[DFT-r2SCAN] Ce-Pd-In compound CePdIn in No. 189: Drude plasma frequency = 2.22 eV, root mean square (RMS) electron velocity on the Fermi surface = 1.96 ×10⁵ m/s, product of resistivity and mean free path = 22.6 ×10⁻¹⁶ Ω m², lowest plasma frequency ωp = 1.94 eV, maximum plasma energy ħω_p = 2.71 eV, figure of merit ρλ along the optimal transport axis = 15.4 ×10⁻¹⁶ Ω m²
[r2SCAN+rVV10] Ca-Zn-Bi compound Ca₂ZnBi₂ in No. 14: n-type DOS effective mass = 2.5 m0, conduction-band effective DOS at 300 K = 9.9e+19 cm⁻³, splitting between the lowest and second-lowest conduction bands = 0.00 eV, hole mass = 0.26 m0, hole DOS effective mass = 0.31 m0, NV (300 K) = 4.3e+18 cm⁻³
[rVV10] C₈H₁₈N₄O₆ in No. 14, under an applied pressure of 1 GPa (remark: doubtful): electron effective mass = 4.09 m0
[DFT-r2SCAN] LaGeO₂(PO₄) in No. 14: mean atomic volume = 12 Å³ per atom
[r2SCAN + spin-orbit coupling] B1 CaPo: VB split-off energy = 2.73 eV, valence-band spin splitting = 0.00 meV, valence-band spin-splitting constant = 0.00 eV Å, conduction-band spin splitting Δc = 0.00 meV, spin-splitting coefficient α for conduction electrons = 0.00 eV Å
[r2SCAN+rVV10 shifted to the HSE06 gap] TlPuH₂Cl₈ in No. 2: n(0) = 1.91, optical dielectric constant = 3.65, RI at 589 nm = 2.13, zero-frequency electronic birefringence Δn(0) = 0.103, refractive-index anisotropy at 589 nm = 0.216, optical absorption edge at 1 μm⁻¹ (direct transitions only) = 2.12 eV
[DFT-r2SCAN] Hf-Ir-Zn compound HfIrZn in No. 63: Hf-site Vzz = 14.0 ×10²¹ V/m², magnitude of the Hf quadrupole coupling constant = 1137 MHz, Zn-site Vzz = 10.4 ×10²¹ V/m², zinc electric field gradient (EFG) asymmetry parameter = 0.28
[DFT-HSE06] C₆H₁₂PON₃ in No. 160: calculated E_gap = 5.4 eV
[DFT-r2SCAN] LaSiAs3 in Pbca: interband ε2 at 3 eV = 10, interband ε2 at 5 eV = 12
[r2SCAN+rVV10] magnesium beryllium selenide (MgBeSe₂) in No. 156: mean atomic volume = 19 Å³ per atom
[r2SCAN + spin-orbit coupling] K2PdAs2 in Cmcm, holes (remark: The undoped crystal's own electrons and holes change the coefficient by 10 μV/K or more up to 10¹⁸ per cm³ at 600 K and up to 10¹⁹ at 900 K, and the second set's often at heavier doping and lower temperature too. Those values hang on the gap, and on giving electrons and holes the same relaxation time. r2SCAN usually makes a gap too narrow. HSE06 gives these bands a gap of 1.53 eV): absolute Seebeck coefficient S(T = 900 K) at doping level N = 1e+18 cm⁻³ = 140 μV K⁻¹, absolute Seebeck coefficient S(T = 900 K) at doping level N = 1e+19 cm⁻³ = 412 μV K⁻¹, absolute Seebeck coefficient S(T = 900 K) at doping level N = 1e+20 cm⁻³ = 312 μV K⁻¹, absolute Seebeck coefficient S(T = 900 K) at doping level N = 1e+21 cm⁻³ = 105 μV K⁻¹
[vdW-DF2] Ba6BiB3S12 in P21/c: mean atomic volume = 28 Å³ per atom [expt.: volume = 25.68 Å³/atom (293 K, diffraction)]
[DFT-r2SCAN] ZnSiAs₂ in No. 115: bulk modulus B = 77 GPa
[HSEsol] LaTiSbO6 in P312: calculated E_gap = 4.8 eV
[DFT-r2SCAN] Cs2ZrF6 in P-3m1 (remark: without LO-TO splitting): top zone-centre optical mode = 569 cm-1
[r2SCAN + spin-orbit coupling] NiN₂Se₂ in No. 12 (remark: The undoped crystal's own electrons and holes change the coefficient by 10 μV/K or more up to 10²⁰ per cm³ at 300 K, up to 10²⁰ at 600 K and up to 10²⁰ at 900 K, and the second set's often at heavier doping and lower temperature too. Those values, of which some even have their sign reversed, hang on the gap, and on giving electrons and holes the same relaxation time. r2SCAN usually makes a gap too narrow. HSE06 gives these bands a gap of 0.30 eV): 300 K conductivity-to-relaxation-time ratio (undoped) = 3.0 ×10¹⁸ per Ω m s, 600 K conductivity-to-relaxation-time ratio (undoped) = 8.6 ×10¹⁸ per Ω m s, 900 K conductivity-to-relaxation-time ratio (undoped) = 14 ×10¹⁸ per Ω m s
[DFT-r2SCAN] Ta-Ni compound TaNi₂ in No. 139: resistivity temperature coefficient α at 300 K = 0.36 % per K, ρ(77 K) = 2.9 uOhm cm, ρ_wire (8 nm, 300 K, best of three axes) = 29 uOhm cm, current-weighted average electron MFP ⟨ℓ⟩ at 300 K = 9.1 nm, Drude momentum relaxation time at 300 K = 15 fs, Wiedemann–Franz estimate of κe at T = 300 K = 40 W/m-K
[DFT-r2SCAN] Sr-Pd-Zn compound SrPdZn₁₁ in No. 12: heat of formation = -0.2 eV atom⁻¹
[DFT-HSE06] MoPdGa in P-6m2: mean atomic volume = 15 Å³ per atom
[PBEsol+SOC] alpha-O in C2/m, +1% uniaxial strain along [010]: largest on-site spin moment = 0.806 μ_B, maximum absolute local orbital moment = 0.001 μ_B
[r2SCAN with HSE06 band edges] ordered In₀.₁₂₅Al₀.₈₇₅N in No. 8, O incorporated on the N sublattice, 4b position, fractional coordinates 0.03, 0.27, 0.19, equilibrated with the material's decomposition products (remark: further charges may be stable): charge-state +1 formation energy (EF at the VB maximum) = -1.84 eV, charge-state -1 formation energy (EF at the VB maximum) = 6.80 eV
[DFT-r2SCAN] Ti₄AuC₂S in No. 187: carbon electric field gradient (EFG) asymmetry parameter = 0.00, S-site Vzz = 2.59 ×10²¹ V/m², sulfur electric field gradient (EFG) asymmetry parameter = 0.00, magnitude of the S quadrupole coupling constant = 4.35 MHz, S NQR frequency ν_NQR (highest line) = 2.17 MHz
[r2SCAN with HSE06 band edges] TiSi on InAs(110) (remark: this method failed a lab check: a barrier's change between two contacts on one III–V crystal; this method failed a lab check: a barrier's change between two nitrides or other such compounds on Si or Ge): electron injection barrier = -0.38 eV, hole injection barrier = 0.63 eV
[r2SCAN+rVV10] S2I2O11 in Pna21: n-type DOS effective mass = 3.8 m0, conduction-band effective DOS at 300 K = 1.9e+20 cm⁻³, splitting between the lowest and second-lowest conduction bands = 0.00 eV, hole mass = 10 m0, hole DOS effective mass = 9.7 m0, NV (300 K) = 7.6e+20 cm⁻³